Calculated properties

Q: What does r2SCAN give for Cs2CuAuF8 [Immm]?
A: The calculated band gap is 1.76 eV.

Task: estimate the AM05 result for cubic Zn6In2N [Fm-3m, No. 225].
Answer: calculated band gap 0.00 eV

Q: What does HSE06 give for Pr2MoB2O9 [P-1] (remark: 4f levels left out)?
A: The calculated band gap is 4.74 eV.

Task: estimate the HSE06 result for CsPmTiSe4 [P21/m] (remark: 4f levels left out).
Answer: calculated band gap 2.53 eV

Task: estimate the HSE06 result for monoclinic LaBiS3 [P21/m, No. 11].
Answer: calculated band gap 1.88 eV

Q: What does PBEsol give for Sc2ZnB6 [P6/mmm]?
A: The calculated band gap is 0.00 eV.

Q: What does HSE06 give for rhombohedral Y8SiSe4S3 [R-3m, No. 166]?
A: The calculated band gap is 0.00 eV.

Q: What does HSE06 give for orthorhombic AgHgBr3 [Cmc21, No. 36]?
A: The calculated band gap is 1.96 eV.

Task: estimate the HSE06 result for BeZn3Cd6S2Te8 [P1].
Answer: calculated band gap 1.58 eV

Task: estimate the HSE06 result for a statistically disordered mixed crystal of CaV0.25Al1.75O4 [Pnma, No. 62].
Answer: calculated band gap 3.20 eV

Task: estimate the HSE06 result for monoclinic Tl3WF6 [C2/m, No. 12].
Answer: calculated band gap 1.42 eV

Task: estimate the HSE06 result for a statistically disordered mixed crystal of CuAl0.5Sc0.5O2 [R-3m, No. 166].
Answer: calculated band gap 3.53 eV

Q: What does HSE06 give for hexagonal CsNpO2(CO3) [P63/mmc, No. 194]?
A: The calculated band gap is 4.05 eV.

Q: What does PBEsol give for trigonal Ba2SrS3 [P-3m1, No. 164]?
A: The calculated band gap is 2.06 eV.

Experiment gives unstrained Li2O (Fm-3m) a band gap of 8.0 eV.
Task: estimate the PBEsol result for cubic Li2O (lithium oxide) [Fm-3m, No. 225] (uniaxial [110] strain of +2.4%).
Answer: calculated band gap 4.83 eV

Q: What does HSE06 give for rhombohedral Rb4ZnAs2 [R-3m, No. 166]?
A: The calculated band gap is 1.22 eV.

Q: What does HSE06 give for the (010) surface of orthorhombic MnFe3Co [Cmmm, No. 65] (9.9 Å slab)?
A: The calculated band gap is 0.00 eV.

Task: estimate the r²SCAN+rVV10 result for orthorhombic Cs3TlO2 [Pmmn, No. 59].
Answer: calculated band gap 1.07 eV

Q: What does r2SCAN give for monoclinic MoSb2S [C2/m, No. 12]?
A: The calculated band gap is 0.00 eV.

Q: What does HSE06 give for tetragonal AgGa5S8 [P-42m, No. 111]?
A: The calculated band gap is 2.33 eV.

Task: estimate the HSE06 result for tetragonal Pb5S2SeTe2 [I4mm, No. 107] (P = 4 GPa).
Answer: calculated band gap 0.35 eV

Task: estimate the GW (G0W0@r²SCAN) result for CaScO(BO3) [Pnma].
Answer: calculated band gap 7.44 eV

Task: estimate the r²SCAN+rVV10 result for trigonal MgCd3SSe3 [P3m1, No. 156] (-4.5% biaxial strain parallel to (0001), zero out-of-plane strain).
Answer: calculated band gap 1.57 eV

Q: What does r2SCAN give for rhombohedral Ag6SeO6 [R-3, No. 148]?
A: The calculated band gap is 0.17 eV.

Q: What does TM give for BaAuN [C2/c] (remark: doubtful: the gap is so narrow that the bands may be crossed or inverted)?
A: The calculated band gap is 0.03 eV.

Q: What does r²SCAN+rVV10 give for cubic PtP4F12 [I-43m, No. 217]?
A: The calculated band gap is 5.53 eV.

Task: estimate the OFR2 result for monoclinic Ni3GeSi2 [P21/m, No. 11].
Answer: calculated band gap 0.00 eV

Q: What does HSE06 give for monoclinic NaTlSe2S [Cm, No. 8]?
A: The calculated band gap is 1.51 eV.

Q: What does HSE06 give for rhombohedral Rb2TiTeO6 [R3, No. 146]?
A: The calculated band gap is 3.95 eV.

Task: estimate the SCAN0 result for rhombohedral InAl4P3Sb2 [R3m, No. 160].
Answer: calculated band gap 1.96 eV

Q: What does r²SCAN+rVV10 give for RaPo [Fm-3m]?
A: The calculated band gap is 1.99 eV.

Q: What does r2SCAN give for rhombohedral CuInSn6 [R-3, No. 148] (uniaxial [1-100] strain of -1.2%)?
A: The calculated band gap is 0.00 eV.